Task: estimate the DFT-HSE06 result for BaTeO3 (barium tellurite) [No. 62].
Answer: calculated VBM–CBM gap 4.74 eV
When BaTeO3 (P21/m) is measured, the optical gap is 3.8 eV (from a Tauc plot for direct transitions, at an unstated temperature, by diffuse reflectance, on a powder).

Q: What does r2SCAN+rVV10 shifted to the HSE06 gap give for KYS2 [No. 166]?
A: The E_onset (direct absorption, α = 1/μm) is 4.06 eV, the calculated offset of the absorption onset above the band gap is 0.78 eV, the E_onset (direct absorption, α = 10/μm) is 4.11 eV, the α_dir(589 nm) is 0.00 per μm and the η_max of an ideal 0.5 μm thick solar cell (direct transitions only) is 0.0 %.

Task: estimate the r2SCAN+rVV10 with HSE06 band edges result for antisite Te on the Hg sublattice in Hg2BeTe3 [No. 36] (remark: further charges may be stable).
Answer: PL FWHM (300 K, hole capture, initial charge -2) 0.29 eV

Task: estimate the DFT-r2SCAN result for Cs2NaCo(CN)6 (cesium sodium hexacyanocobaltate(III)) [No. 14].
Answer: pressure coefficient of the band gap dE_g/dP 53.7 meV/GPa, calculated V(dE_g/dV) -1.17 eV, calculated hydrostatic deformation potential of the lowest direct gap (dE/d ln V) -1.17 eV and B 21.8 GPa